## orthorhombic Cs4Ge(P2Se6)2 [Pca2_1, orthorhombic]
vdW-DF-cx results
unit-cell parameter a: 14.211 angstrom
b lattice parameter: 7.492 angstrom
lattice parameter c: 24.486 angstrom
expt.: a = 14.327, b = 7.62, c = 24.63 Å (293 K, diffraction, on the paper's own axes)

## Fe2P-type Pt2Ge [P-62m, hexagonal]
PBEsol results
unit-cell parameter a: 6.756 angstrom
lattice parameter c: 3.464 angstrom
expt.: a = 6.68, c = 3.53 Å (Fe2P type)

## orthorhombic Cs2P2SO5 [Imm2, orthorhombic]
PBEsol results
unit-cell parameter a: 6.721 angstrom
b lattice parameter: 8.493 angstrom
lattice parameter c: 8.185 angstrom
ρ_calc: 3.126 g/cm3
mean nearest-neighbour distance: 1.942 angstrom

## Sc2GaN3 [I4/mmm]
HSE06 results
unit-cell parameter a: 3.140 angstrom
lattice parameter c: 13.16 angstrom
ρ_calc: 5.163 g/cm3
mean nearest-neighbour distance: 2.142 angstrom
minimum first-shell coordination distance d_min of Sc: 2.140 angstrom
first-shell Sc bond distance (max.): 2.295 angstrom